- K2TeAt6 (space group I4/m): PBEsol (remark: doubtful) hole conductivity effective mass (directional harmonic mean) 0.390 m0
- La2C2As4ClF (space group Pm): N12 (remark: doubtful: the gap is so narrow that the bands may be inverted) hole conductivity effective mass (directional harmonic mean) 0.500 m0
- Ag2HgSiOTe3 (space group Cm): PBEsol (remark: doubtful: the gap is so narrow that the bands may be inverted) hole conductivity effective mass (directional harmonic mean) 0.311 m0
- Bi4SeS2Te3 (space group Pm): r²SCAN+D3(BJ) hole conductivity effective mass (directional harmonic mean) 0.431 m0, Bi4Se3Te3–Bi4S3Te3 mixing energy (R3m endmembers as reference) 0.501 meV/atom
- MgCu2SiSeTe3 (space group Cm): LDA hole conductivity effective mass (directional harmonic mean) 0.240 m0
- As2Te3 (space group Pnma): r²SCAN+D3(BJ) (remark: doubtful) hole conductivity effective mass (directional harmonic mean) 0.204 m0; vs lab value: As2Te3 (monoclinic, P21/c): hole mass = 0.5 m_e (density-of-states)
- ScWN3 (space group Ama2): r2SCAN hole conductivity effective mass (directional harmonic mean) 0.751 m0
- Al2InGa2As5 (space group Cm): HISS hole conductivity effective mass (directional harmonic mean) 0.236 m0, Al3Ga2As5–In3Ga2As5 mixing energy (Imm2 endmembers as reference) 4.105 meV/atom
- Al3PAs2 (space group I-4m2): TASK hole conductivity effective mass (directional harmonic mean) 0.333 m0
- K5AuO2Te (space group P4/mmm): MVS (remark: doubtful) hole conductivity effective mass (directional harmonic mean) 2.341 m0
- Fr2AsIBr4 (space group I4mm): PBEsol hole conductivity effective mass (directional harmonic mean) 1.533 m0, shear modulus (VRH average) 5.54 GPa, E_VRH 14.06 GPa, C11 15.86 GPa, C12 5.88 GPa
- Ba3SrAg4S6 (space group Cm): r2SCAN hole conductivity effective mass (directional harmonic mean) 0.681 m0
- ScBiO4 (space group P2/c): HSE06 (remark: doubtful) hole conductivity effective mass (directional harmonic mean) 2.236 m0
- La2Zr2O7 (space group Fd-3m), -2% biaxial strain parallel to (001): PBEsol hole conductivity effective mass (directional harmonic mean) 0.801 m0, E(ε) − E(0) 10.84 meV/atom, average in-plane normal stress (+ tensile, − compressive) -6.287 GPa
- SrPb2Br5Cl (space group Cm): PBEsol (remark: doubtful) hole conductivity effective mass (directional harmonic mean) 2.443 m0
- 2H-WS2, +3.6% shear deformation between [11-20] and [1-100]: GFN1-xTB (tight binding) hole conductivity effective mass (directional harmonic mean) 0.640 m0, E(ε) − E(0) 5.705 meV/atom, τ 2.969 GPa; vs lab value: WS2 (single-layer 2H, P63/mmc): hole mass = 0.45 m_e (monolayer, doped, 85 K, ARPES)
- LaCuOS (space group P4/nmm), in the LaCuOSe lattice: PBEsol hole conductivity effective mass (directional harmonic mean) 0.788 m0
- CaGe2S3 (space group I4/mmm): WC hole conductivity effective mass (directional harmonic mean) 0.102 m0
- beta-Mg2P2O7 (space group C2/m): r2SCAN (remark: doubtful) hole conductivity effective mass (directional harmonic mean) 2.206 m0
- Cs4MgAs2 (space group R-3m): PBEsol hole conductivity effective mass (directional harmonic mean) 1.361 m0
- Li2ZnSnSTe3 (space group Cm): PBEsol (remark: doubtful) hole conductivity effective mass (directional harmonic mean) 0.581 m0
- Na2Li2CaBi2 (space group R-3m): SCAN+rVV10 (remark: doubtful) hole conductivity effective mass (directional harmonic mean) 0.162 m0
- In4Al2AsP5 (space group P3m1): TASK hole conductivity effective mass (directional harmonic mean) 0.290 m0
- In2GaAl2As5 (space group I-4m2): r2SCAN hole conductivity effective mass (directional harmonic mean) 0.157 m0, shear modulus (VRH average) 37.98 GPa, E_VRH 95.99 GPa, C11 126.3 GPa, C12 26.40 GPa
- Li6PO5I (space group F-43m), +2% biaxial strain in the (001) plane: MS0 (remark: doubtful) hole conductivity effective mass (directional harmonic mean) 3.160 m0
- Al2PAs (space group R3m): LDA hole conductivity effective mass (directional harmonic mean) 0.278 m0
- Rb2MgF2I2 (space group I4/mmm): PBEsol+D3(BJ) (remark: doubtful) hole conductivity effective mass (directional harmonic mean) 0.876 m0
- InAl4GaN6 (space group Cm): PBEsol hole conductivity effective mass (directional harmonic mean) 0.645 m0, shear modulus (VRH average) 103.7 GPa, E_VRH 262.5 GPa, maximum phonon frequency at Γ (simulation cell) 746.0 cm-1, InGa5N6–InAl5N6 mixing energy (P31m endmembers as reference) -3.350 meV/atom, ν (Hill average) 0.266
- H3PS4 (space group Cm): PBEsol+D3(BJ) hole conductivity effective mass (directional harmonic mean) 1.490 m0
- GdOH (space group R-3m), -1.5% biaxial strain parallel to (0001): PBEsol+SOC hole conductivity effective mass (directional harmonic mean) 0.812 m0, maximum local spin moment 6.733 μ_B, maximum magnitude of the site-projected orbital moment 0.018 μ_B
- ZrS3 (space group Cmcm), +1.5% uniaxial strain along [001], other dimensions held: r²SCAN+D3(BJ) hole conductivity effective mass (directional harmonic mean) 2.018 m0, E(ε) − E(0) 2.132 meV/atom, uniaxial stress (+ tensile, − compressive) 2.234 GPa; vs lab value: unstrained ZrS3 (P21/m): hole mass = 0.49 m_e (along a, nano-ARPES)
- Mg2PtO4 (space group Cmmm): SG4 hole conductivity effective mass (directional harmonic mean) 1.614 m0